First-principles data

ZrGeO4 in I41/a was studied in DFT (PBEsol), where its mean linear thermal expansion coefficient at 300 K equals 4.436 10⁻⁶/K, its mean Grüneisen parameter at 300 K equals 1.021, its heat capacity at constant pressure at 300 K equals 108.90 J/(mol K) and its entropy at 298.15 K equals 96.48 J/(mol K).
Within DFT (PBEsol), MgTe in Fm-3m is found to have a mean linear thermal expansion coefficient at 300 K of 18.52 10⁻⁶/K, a mean Grüneisen parameter at 300 K of 1.811, a heat capacity at constant pressure at 300 K of 49.40 J/(mol K) and an entropy at 298.15 K of 78.98 J/(mol K). Measurements on MgTe (phase not stated) find a standard entropy of 74.5 J/(mol K) (298 K).
In2BiSb in P-4m2, tetragonal was studied in DFT (PBEsol), where its mean linear thermal expansion coefficient at 300 K equals 4.634 10⁻⁶/K, its mean Grüneisen parameter at 300 K equals 0.486, its heat capacity at constant pressure at 300 K equals 97.44 J/(mol K) and its entropy at 298.15 K equals 190.80 J/(mol K).
Within PET-OMAD-S (machine-learned potential), Pd4S3O in I-42m is found to have a mean linear thermal expansion coefficient at 300 K of 7.064 10⁻⁶/K, a mean Grüneisen parameter at 300 K of 0.935, a heat capacity at constant pressure at 300 K of 173.76 J/(mol K) and an entropy at 298.15 K of 217.92 J/(mol K).
AlB2-type ZrB2 in P6/mmm was studied in DFT (r2SCAN), where its mean linear thermal expansion coefficient at 300 K equals 4.844 10⁻⁶/K, its mean Grüneisen parameter at 300 K equals 1.362, its heat capacity at constant pressure at 300 K equals 48.51 J/(mol K) and its entropy at 298.15 K equals 35.46 J/(mol K). In the lab, it shows a linear thermal expansion coefficient of 5.9 10⁻⁶/K (AlB2 type (C32), ceramic), a heat capacity of 48.37 J/(mol K) (AlB2 type, 298 K) and a standard entropy of 35.94 J/(mol K) (single crystal, 298.15 K, adiabatic calorimetry).
Within DFT (PBEsol), body-centered cubic Mo is found to have a mean linear thermal expansion coefficient at 300 K of 5.011 10⁻⁶/K, a mean Grüneisen parameter at 300 K of 1.651, a heat capacity at constant pressure at 300 K of 23.79 J/(mol K) and an entropy at 298.15 K of 28.79 J/(mol K). In experiments on it, the linear thermal expansion coefficient is 4.9 10⁻⁶/K (fibre), the Grüneisen parameter is 1.6 (bcc), the heat capacity is 5.68 cal/(mol K) (bcc) and the standard entropy is 28.7 J/(mol K) (298.15 K, evaluated compilation).
MnFe in P4/mmm was studied in DFT (LDA), where its mean linear thermal expansion coefficient at 300 K equals 8.750 10⁻⁶/K, its mean Grüneisen parameter at 300 K equals 2.216, its heat capacity at constant pressure at 300 K equals 48.62 J/(mol K) and its entropy at 298.15 K equals 54.58 J/(mol K).
Within PET-OMAD-S (machine-learned potential), A15 Mo3Pt in Pm-3n, cubic is found to have a mean linear thermal expansion coefficient at 300 K of 7.276 10⁻⁶/K, a mean Grüneisen parameter at 300 K of 2.272, a heat capacity at constant pressure at 300 K of 95.96 J/(mol K) and an entropy at 298.15 K of 134.72 J/(mol K).
Mo6SnPt in Pm-3, cubic was studied in PET-OMAD-S (machine-learned potential), where its mean linear thermal expansion coefficient at 300 K equals 6.492 10⁻⁶/K, its mean Grüneisen parameter at 300 K equals 1.949, its heat capacity at constant pressure at 300 K equals 188.96 J/(mol K) and its entropy at 298.15 K equals 246.48 J/(mol K).
TiSn3O8 in C222, orthorhombic was studied in DFT (PBEsol), where its mean linear thermal expansion coefficient at 300 K equals 2.296 10⁻⁶/K, its mean Grüneisen parameter at 300 K equals 0.474, its heat capacity at constant pressure at 300 K equals 225.8 J/(mol K) and its entropy at 298.15 K equals 222.6 J/(mol K).
Within DFT (r2SCAN), Ca2CdC3N6 in C2/m, monoclinic is found to have a mean linear thermal expansion coefficient at 300 K of 9.245 10⁻⁶/K, a mean Grüneisen parameter at 300 K of 1.039, a heat capacity at constant pressure at 300 K of 206.5 J/(mol K) and an entropy at 298.15 K of 224.5 J/(mol K).
Within DFT (r2SCAN), monoclinic AlNbO4 in C2/m, monoclinic is found to have a mean linear thermal expansion coefficient at 300 K of 3.134 10⁻⁶/K, a mean Grüneisen parameter at 300 K of 0.744, a heat capacity at constant pressure at 300 K of 104.40 J/(mol K) and an entropy at 298.15 K of 87.78 J/(mol K). Experiment gives AlNbO4 (C2/m) a heat capacity of 98.88 J/(mol K) (polycrystal, 273 K, DSC).
chalcopyrite LiGaTe2 was studied in DFT (PBEsol), where its mean linear thermal expansion coefficient at 300 K equals 9.252 10⁻⁶/K, its mean Grüneisen parameter at 300 K equals 0.620, its heat capacity at constant pressure at 300 K equals 93.48 J/(mol K) and its entropy at 298.15 K equals 154.04 J/(mol K). Measurements on it find a linear thermal expansion coefficient of 9.8 10⁻⁶/K (chalcopyrite, 303 to 563 K, variable-temperature powder XRD).
Within PET-OMAD-S (machine-learned potential), thortveitite-type Y2Si2O7 is found to have a mean linear thermal expansion coefficient at 300 K of 1.432 10⁻⁶/K, a mean Grüneisen parameter at 300 K of 0.263, a heat capacity at constant pressure at 300 K of 191.6 J/(mol K) and an entropy at 298.15 K of 188.1 J/(mol K). Experiment gives it a linear thermal expansion coefficient of 4 10⁻⁶/K (powder, 293.15 to 1473.15 K, high-temperature X-ray diffraction).
RuGe in Pm-3m, cubic was studied in DFT (PBEsol), where its mean linear thermal expansion coefficient at 300 K equals 9.621 10⁻⁶/K, its mean Grüneisen parameter at 300 K equals 2.362, its heat capacity at constant pressure at 300 K equals 48.02 J/(mol K) and its entropy at 298.15 K equals 60.84 J/(mol K).
Hf2SiGeO8 in I-4m2 was studied in PET-OMAD-S (machine-learned potential), where its mean linear thermal expansion coefficient at 300 K equals 2.926 10⁻⁶/K, its mean Grüneisen parameter at 300 K equals 0.721, its heat capacity at constant pressure at 300 K equals 212.3 J/(mol K) and its entropy at 298.15 K equals 203.6 J/(mol K).
CrVO4-type InVO4 was studied in DFT (r2SCAN), where its mean linear thermal expansion coefficient at 300 K equals 5.657 10⁻⁶/K, its mean Grüneisen parameter at 300 K equals 0.612, its heat capacity at constant pressure at 300 K equals 110.10 J/(mol K) and its entropy at 298.15 K equals 114.06 J/(mol K).
AuAl in P4/nmm, tetragonal was studied in DFT (PBEsol), where its mean linear thermal expansion coefficient at 300 K equals 15.13 10⁻⁶/K, its thermal expansion coefficient across the c axis at 300 K equals 17.32 10⁻⁶/K, its thermal expansion coefficient along the c axis at 300 K equals 10.77 10⁻⁶/K, its mean Grüneisen parameter at 300 K equals 2.144, its heat capacity at constant pressure at 300 K equals 48.46 J/(mol K) and its entropy at 298.15 K equals 74.30 J/(mol K).
Within DFT (r2SCAN), rock salt GaN is found to have a mean linear thermal expansion coefficient at 300 K of 11.41 10⁻⁶/K, a mean Grüneisen parameter at 300 K of 2.413, a heat capacity at constant pressure at 300 K of 40.40 J/(mol K) and an entropy at 298.15 K of 38.06 J/(mol K). Experimentally, GaN (P63mc) has a heat capacity of 35.16 J/(mol K) (300 K, handbook value) and a standard entropy of 36.5 J/(mol K) (powder, 298 K, heat-capacity calorimetry). Experimentally, GaN (hexagonal, P63mc) has a linear thermal expansion coefficient of 5.59 10⁻⁶/K (used for in-plane mismatch).
Within DFT (PBEsol), PtTe2 in P-3m1, trigonal is found to have a mean linear thermal expansion coefficient at 300 K of 10.02 10⁻⁶/K, a mean Grüneisen parameter at 300 K of 1.037, a heat capacity at constant pressure at 300 K of 74.04 J/(mol K) and an entropy at 298.15 K of 121.80 J/(mol K). When PtTe2 (P-3m1) is measured, the linear thermal expansion coefficient is 5.8 10⁻⁶/K (Cd(OH)2 type, powder, along a, 293 to 1143 K, high-temperature X-ray diffraction), the heat capacity is 75.4 J/(mol K) (moncheite, 298 K) and the standard entropy is 28.92 cal/(mol K) (298 K).
MgO in Cmc2_1, orthorhombic was studied in DFT (r2SCAN), where its mean linear thermal expansion coefficient at 300 K equals 4.314 10⁻⁶/K, its mean Grüneisen parameter at 300 K equals 0.605, its heat capacity at constant pressure at 300 K equals 35.86 J/(mol K) and its entropy at 298.15 K equals 28.70 J/(mol K). In experiments on MgO (Fm-3m), the linear thermal expansion coefficient is 13.5 10⁻⁶/K (mean value) and the heat capacity is 37.15 J/(mol K) (single crystal, 298 K, macrocrystal). In experiments on MgO (cubic, Fm-3m), the standard entropy is 27 J/(mol K). In experiments on MgO (phase not stated), the Grüneisen parameter is 1.52 (thermodynamic gamma).
Within DFT (r2SCAN), CaMgTi2O6 in R3, rhombohedral is found to have a mean linear thermal expansion coefficient at 300 K of 7.587 10⁻⁶/K, a mean Grüneisen parameter at 300 K of 1.274, a heat capacity at constant pressure at 300 K of 187.5 J/(mol K) and an entropy at 298.15 K of 160.2 J/(mol K).
Within DFT (PBEsol), rock-salt GaP in Fm-3m is found to have a mean linear thermal expansion coefficient at 300 K of 19.07 10⁻⁶/K, a mean Grüneisen parameter at 300 K of 2.359, a heat capacity at constant pressure at 300 K of 49.96 J/(mol K) and an entropy at 298.15 K of 70.28 J/(mol K). As measured, GaP (F-43m) has a Grüneisen parameter of 0.76 (high-temperature value, thermal expansion) and a standard entropy of 12.5 cal/(mol K) (298 K). As measured, GaP (cubic, F-43m) has a linear thermal expansion coefficient of 5.3 10⁻⁶/K. As measured, GaP (zincblende, F-43m) has a heat capacity of 44.1 J/(mol K) (298.15 K).
Within DFT (PBEsol), wakefieldite (YVO4) is found to have a mean linear thermal expansion coefficient at 300 K of 3.829 10⁻⁶/K, a mean Grüneisen parameter at 300 K of 0.667, a heat capacity at constant pressure at 300 K of 111.78 J/(mol K) and an entropy at 298.15 K of 115.56 J/(mol K). As measured, YVO4 (I41/amd) has a linear thermal expansion coefficient of 7.3 10⁻⁶/K and a heat capacity of 104 J/(mol K) (single crystal, 300 K).